Calculated properties

With r2SCAN, we obtain for monoclinic NaZn<sub>3</sub>(H<sub>2</sub>AsO<sub>4</sub>)(AsO<sub>4</sub>)<sub>2</sub> in C2/c a formation energy of -1.51 eV per atom.
With HSE06, we obtain for the (001) surface of Ge2TeS in P21/m (ending in S over Ge, from the bulk band edges) a surface ionization energy of 4.92 eV.
Calculations on the (001) surface of Ba5Bi2O10 in Cc (ending in half a plane of O over Ba and O, from the bulk band edges) with r2SCAN yield a surface ionization energy of 3.19 eV.
With r²SCAN+U, we obtain for monoclinic LaMoO<sub>4</sub> in C2/c a distance to the next valence band of its spin of 0.02 eV.
With r²SCAN with spin–orbit coupling, we obtain for tetragonal CaMnRuAs<sub>2</sub> in I-4m2 an orbital moments (spins along b, Ru) of 0.001 μB.
Calculations on tetragonal CrFe<sub>2</sub>Rh<sub>9</sub> in P4/mmm with r2SCAN yield a field gradient Vzz (Cr) of -0.32 ×10²¹ V/m², a field gradient's asymmetry (Cr) of 0.00, a quadrupole coupling size (Cr) of 1.15 MHz, a highest NQR line (Cr) of 0.575 MHz, a field gradient Vzz (Fe) of -0.48 ×10²¹ V/m² and a field gradient's asymmetry (Fe) of 0.00.
Calculations on KGe in I41/acd with r2SCAN yield a shear modulus of 11 GPa and a Young's modulus of 27 GPa.
With r2SCAN, we obtain for monoclinic K<sub>5</sub>CmO<sub>5</sub> in C2/m a formation energy of -1.79 eV per atom.
With r2SCAN, we obtain for orthorhombic Am<sub>2</sub>Nb<sub>2</sub>O<sub>7</sub> in Cmc2<sub>1</sub> a states at the Fermi level per eV per atom of its element (Am 6d) of 0.041, a states at the Fermi level per eV per atom of its element (Am 5f) of 2.10, a states at the Fermi level per eV per atom of its element (Nb 4d) of 0.47 and a states at the Fermi level per eV per atom of its element (O 2p) of 0.063.
With r²SCAN with HSE06 band edges, we obtain for O vacancy in Li4WO5 in P-1 (site 2i at 0.28 0.01 0.25) (remark: further charges may be stable) an emission width at 300 K (hole capture at charge +1) of 0.75 eV.
Calculations on hexagonal bismuth telluride chloride in P6<sub>3</sub>mc with r²SCAN+rVV10 and r²SCAN yield an electron Frohlich coupling of 0.967, an electron polaron binding of 20 meV, an electron polaron mass of 0.26 m_e, a hole Frohlich coupling of 1.92, a hole polaron binding of 40 meV and a hole polaron mass of 1.3 m_e.
With r²SCAN+rVV10, we obtain for triclinic tin(II) pyrophosphate in P-1 an elastic constant (C44) of 16.0 GPa, an elastic constant (C55) of 22.9 GPa, an elastic constant (C66) of 23.3 GPa, an elastic constant (C14) of -1.0 GPa, an elastic constant (C15) of 5.4 GPa and an elastic constant (C16) of -11.1 GPa.
Calculations on rhombohedral Ca<sub>2</sub>PI in R-3m with r²SCAN+rVV10 yield an energy above hull of 0.0 meV/atom, a cohesive energy of 4.00 eV/atom, a density of 3.38 g/cm³ and a formation energy with spin-orbit coupling of -1.640 eV/atom.
Calculations on orthorhombic lanthanum triiodide in Cmcm with HSE06 yield a calculated band gap of 2.65 eV. Measurements on LaI3 (Cmcm) find a band gap of 3.3 eV.
Calculations on trigonal Hf<sub>2</sub>TiSe<sub>4</sub>Te<sub>2</sub> in P3m1 with rVV10 yield a lowest optical phonon at the zone centre (negative if imaginary) of 17.83 cm⁻¹.
With r2SCAN, we obtain for orthorhombic Y<sub>2</sub>PtAu in Amm2 a reflectance (450 nm) of 43 %, a reflectance (550 nm) of 43 %, a reflectance (633 nm) of 56 % and a reflectance (650 nm) of 58 %.
With r2SCAN, we obtain for tetragonal ScPd<sub>5</sub>Al<sub>4</sub> in P4/mmm a mean Bader basin volume (Sc) of 11.1 Å³, a mean Bader basin volume (Pd) of 22.2 Å³ and a mean Bader basin volume (Al) of 6.7 Å³.
With HSE06, we obtain for Cu substituting for Ca in CaGeO3 perovskite in Pnma (1 in 8) a calculated gap between filled and empty levels of 2.891 eV, a net spin moment of the cell of 1 μB and a largest spin moment on one atom of 0.772 μB.
With r2SCAN, we obtain for tetragonal Ag<sub>2</sub>In<sub>2</sub>Bi in P4/mbm a width of hyperbolic range of 0.00 eV and a mean interband ε2 from 800 to 2500 nm of 73.
With r²SCAN+rVV10 with HSE06 band edges, we obtain for Hf vacancy in KAgHfTe2Se in P21/m (in the growth that favours it most) (remark: further charges may be stable) a formation energy with Fermi level in mid gap of 1.55 eV.
Calculations on electrons in BaLu2O4 in Pnma with HSE06 with spin–orbit coupling yield a Seebeck coefficient at 600 K (doping 1e+18 per cm³) of -531 μV/K, a Seebeck coefficient at 600 K (doping 1e+19 per cm³) of -334 μV/K, a Seebeck coefficient at 600 K (doping 1e+20 per cm³) of -153 μV/K and a Seebeck coefficient at 600 K (doping 1e+21 per cm³) of -40 μV/K.
With r2SCAN, we obtain for monoclinic ordered ZrGe<sub>0.75</sub>Si<sub>0.25</sub> in Pm a reflectance (450 nm) of 44 %, a reflectance (550 nm) of 46 %, a reflectance (633 nm) of 51 % and a reflectance (650 nm) of 52 %.
With r2SCAN, we obtain for the (101) surface of tetragonal RuIrO<sub>4</sub> in I4<sub>1</sub>md (top layer a half-occupied layer of Ru, then O and RuO<sub>2</sub> and, on the other side, top layer a half-occupied layer of Ru, then O and IrO<sub>2</sub>) a mean surface energy of 2.28 J/m² and a mean tensile surface stress averaged over directions of 0.0 N/m.
Calculations on Sc2Zr3Co2 in C2/m (at 1.5 GPa) with HSE06 yield a calculated band gap of 0.00 eV.
With r²SCAN+U, we obtain for Ba2Ni(OH)6 in P21/c (remark: without LO-TO splitting) a highest zone-center phonon frequency of 3732 cm⁻¹.
With r²SCAN+rVV10 with HSE06 band edges, we obtain for the Nb(110)/orthorhombic perovskite-structured NaTaO<sub>3</sub>(001) interface an electron barrier of 0.0640 eV.
Calculations on amorphous As<sub>30</sub>Ge<sub>35</sub>S<sub>35</sub> with r²SCAN+rVV10 (remark: a learned potential made the glass) yield a harmonic heat capacity (100 K) of 0.245 J/(g K), a harmonic heat capacity (150 K) of 0.314 J/(g K), a harmonic heat capacity (200 K) of 0.352 J/(g K), a harmonic heat capacity (250 K) of 0.374 J/(g K), a harmonic heat capacity (300 K) of 0.387 J/(g K) and a harmonic heat capacity (400 K) of 0.401 J/(g K).
With r²SCAN+rVV10, we obtain for monoclinic Sr<sub>2</sub>PaNpS<sub>6</sub> in P2<sub>1</sub>/c an energy above hull of 5 meV/atom, a cohesive energy of 5.57 eV/atom, a density of 5.24 g/cm³ and a formation energy with spin-orbit coupling of -2.149 eV/atom.
Calculations on monoclinic CsGdMo<sub>2</sub>O<sub>8</sub> in P2/c (600 K) with r2SCAN yield a frequency below which heat is carried (50%) of 83 cm-1 and a frequency below which heat is carried (90%) of 805 cm-1.
Calculations on CaMnSi2O6 in R-3 with LC-ωPBE yield a calculated band gap of 8.87 eV.
With r²SCAN with spin–orbit coupling, we obtain for TmP5 in P21/m (remark: The undoped crystal's own electrons and holes change the coefficient by 10 μV/K or more up to 10¹⁹ per cm³ at 600 K and up to 10²⁰ at 900 K, and the second set's often at heavier doping and lower temperature too. Those values, of which some even have their sign reversed, hang on the gap, and on giving electrons and holes the same relaxation time. r2SCAN usually makes a gap too narrow. In the DFT code and without spin-orbit coupling, HSE06 gives these bands a gap of 0.69 eV) a undoped Seebeck coefficient (third, 300 K) of 155 μV/K, a undoped Seebeck coefficient (third, 600 K) of 54 μV/K and a undoped Seebeck coefficient (third, 900 K) of -2 μV/K.
With r2SCAN, we obtain for L12 PdAu<sub>3</sub> a mean Bader charge (Pd) of 0.08 e and a mean Bader charge (Au) of -0.03 e.